Crystal, Symmetry, Case, Functional, Remark, Result, measured
trigonal BaCu2GeSe4, "P3121, trigonal", "neodymium-for-copper substitution, optimal growth conditions for forming the defect", r2SCAN+rVV10 with HSE06 band edges, further charges may be stable, ΔEf(q = +2) with the Fermi energy at the VBM 1.20 eV; ΔEf(q = +1) with the Fermi energy at the VBM 2.10 eV; ΔEf(q = 0) with the Fermi energy at the VBM 2.95 eV; ΔEf(q = -1) with the Fermi energy at the VBM 4.78 eV; ΔEf(q = -2) with the Fermi energy at the VBM 6.01 eV, -
C15 Al₂Ca, -, -, OFR2, -, elastic stiffness constant C33 122 GPa; elastic stiffness constant C44 43.6 GPa; elastic stiffness constant C66 43.6 GPa, -
SnPb₃Te₄, Pm3̄m, n-type conduction, HSE06 + SOC, -, max. power factor/τ (T = 300 K) 4.8 ×10¹⁰ W/(m K² s); max. power factor/τ (T = 600 K) 19 ×10¹⁰ W/(m K² s); max. power factor/τ (T = 900 K) 44 ×10¹⁰ W/(m K² s), -
BeSe, P4/nmm, -0.5% uniaxial strain along [100], HSE06+D3, -, "calculated min. direct gap 3.566 eV; strain energy 0.224 meV per atom; σ (uniaxial, tension positive) -0.663 GPa", "unstrained BeSe (zincblende, F-43m): smallest direct gap = 5.5 eV (direct gap at zone centre)"
PbK₄Si₂Se₆, C2, -, r2SCAN+rVV10, -, mean Bader charge on potassium atoms 0.80 e; mean Bader charge on lead atoms 0.98 e; mean Bader charge on silicon atoms 1.66 e; mean Bader charge on selenium atoms -1.25 e, -
CoNb₄P, P4/mcc, -, r²SCAN, -, Δa/a (%) per 1% ΔV/V 0.34; per cent change in c-axis length for a unit-cell volume change of 1 per cent 0.33, -
ErAgW2O8, C2/m, "Mo substituting for W (4-fold site), 1 in 4", r²SCAN, doubtful, calculated largest energy gap near the Fermi level 2.375 eV; calculated highest occupied to lowest unoccupied eigenvalue gap 2.375 eV, -
V2MoO8, C2, -, r2SCAN+rVV10, doubtful: it includes the strain energy of another functional's geometry, ΔEf -2.34 eV/atom, -
Os(NH3)4(NO)Cl3, I4mm, -, HSE, -, calculated VBM–CBM gap 3.91 eV, -
TlHg₃Ba₄, I4/mmm, -, r²SCAN, -, imaginary dielectric function ε2 (interband only) at 0.5 eV 55; imaginary dielectric function ε2 (interband only) at 0.75 eV 34; imaginary dielectric function ε2 (interband only) at 1 eV 28; imaginary dielectric function ε2 (interband only) at 1.25 eV 21; imaginary dielectric function ε2 (interband only) at 1.5 eV 16; imaginary dielectric function ε2 (interband only) at 2 eV 11, -
LaSb, Pm3̄m, on the lattice of LaAs, DFT-LDA, -, N(E) within ~0.2 eV of EF 0.927 states/eV per atom; average vF 3.750 10⁵ m/s, -
ZrHfS₃Se, Pm, -1% uniaxial strain along [001], HSE06+D3, -, softest optical mode frequency at q = 0 (negative if unstable) 64.44 cm⁻¹, -
HgSe, P3₂21, -2.25% uniaxial strain along [1-100], DFT-LDA, -, softest optical mode frequency at q = 0 (negative if unstable) 28.99 cm⁻¹, -
CoNa₃F₇, Cm, -, r2SCAN+U, -, NV (300 K) 1.2e+21 cm^-3; splitting between the top valence band and the next same-spin band 0.35 eV; ΔE to VB top of opposite spin 0.14 eV, -
cubic BaSe(100) grown on tetragonal Rb₂CaH₄(001), -, -, r2SCAN+rVV10, -, interfacial work of separation 0.55 J m-2; shortest film–substrate distance 2.97 angstrom; potential step due to the interface dipole 0.95 eV, -
Sn₈Ba₁₃Si₆As₂₂, I4̄2m, "V_{As}, site 8i at 0.17 0.17 0.97, in the growth that favours it most", r2SCAN+rVV10 with HSE06 band edges, -, ΔEf(q = +1) with the Fermi energy at the VBM 0.52 eV; ΔEf(q = 0) with the Fermi energy at the VBM 1.48 eV; ΔEf(q = -1) with the Fermi energy at the VBM 2.19 eV, -
Mn₅La₄BaO₁₅, C2/m, -, HSE, -, calculated energy gap for one spin direction 4.60 eV, -
Mg2Cr3O8, P-1, -, r2SCAN+U, -, Vzz at the Mg nucleus 1.18 ×10²¹ V/m²; asymmetry parameter of the electric field gradient at Mg 0.41; absolute value of the nuclear quadrupole coupling constant of magnesium 5.69 MHz; highest-frequency Mg NQR line 1.65 MHz, -
Pb₂SSe, R3m, -, DFT-LDA, -, mean atomic volume 26.7 Å³ per atom, -
CsInAl2Cl8, R-3, -, r2SCAN+rVV10, -, shortest Al–Cl bond length 2.14 angstrom; shortest In–Cl bond length 3.20 angstrom; shortest Cs–Cl bond length 3.55 angstrom, -
Fe₂YBa₃O₉, P3m1, -, HSE, -, calculated direct gap Eg^dir 1.38 eV, -
Li4BeO3, Cc, -, r²SCAN, -, average volume of lithium atoms by Bader partitioning 3.0 Å3; average volume of beryllium atoms by Bader partitioning 1.6 Å3; average volume of oxygen atoms by Bader partitioning 18.3 Å3, -
PdRh(101̄1) surface, P3̄m1, 9.1 Å film, HSE, -, WF 4.82 eV, -
Cs₂MgFeC₆N₆, Fm3̄m, -, r2SCAN shifted to the HSE06 gap, -, photon energy at which the direct absorption coefficient reaches 10 μm⁻¹ 6.19 eV; 589 nm absorption coefficient due to k-conserving transitions 0.00 per μm; ideal solar conversion efficiency of a 0.5 micron thick PV cell without phonon-assisted absorption 0.0 %, -
wurtzite AlN, P63mc, S on N's site next to interstitial N, HSE, S_N–N_i(+4) has rearranged away from the named sites; S_N–N_i(+4) may not be converged; the host may rearrange around S_N–N_i(+2), (4+/2+) transition level above the valence band 0.66 eV; (4+/2+) transition level below the conduction band 4.93 eV, -
SrIn2I4, C2/m, at 2 GPa, GGA-PBEsol, -, softest optical mode frequency at q = 0 (negative if unstable) 28.00 cm⁻¹; ⟨ε∞⟩ 6.535; directionally averaged long-wavelength refractive index 2.556, -
LiRhCa₂N, P4/mmm, -, GGA-PBEsol, -, "basal-plane ρλ 32.89 10⁻¹⁶ Ω m²; ρ × λ parallel to the c axis 7.040 10⁻¹⁶ Ω m²; ν_VRH 0.261; longitudinal sound velocity vl (polycrystalline) 5.849 km/s; speed of sound (shear waves, polycrystal) 3.328 km/s; Debye temperature (elastic) 413.6 K", -
Sc6WO12, R-3, +2.4% biaxial strain in the (0001) plane, HSE, -, mean atomic volume 11.7 Å³ per atom, unstrained Sc6WO12 (R-3): volume = 11.66 Å³/atom (diffraction)
PbGe₃SSe₃, Cm, -, r²SCAN, doubtful: it relaxed to a cell whose proportions differ from the given one's by over 8%, "speed of sound (shear waves, polycrystal) 1.787 km/s; Debye temperature (elastic) 202.7 K", -
ZrCu₃O₄, P1̄, -, r²SCAN, -, ΔEf -1.72 eV/atom, -
ScAcO₂Se, P4mm, -, r2SCAN + SOC, -, VB spin splitting 0.00 meV; conduction-band spin splitting Δc 1 meV, -
WTa₂Si₂, P4/mbm, "Ta_{W}[0], 30-atom cell", HSE12s, -, N(E) within ~0.4 eV of EF 0.422 states/eV per atom, -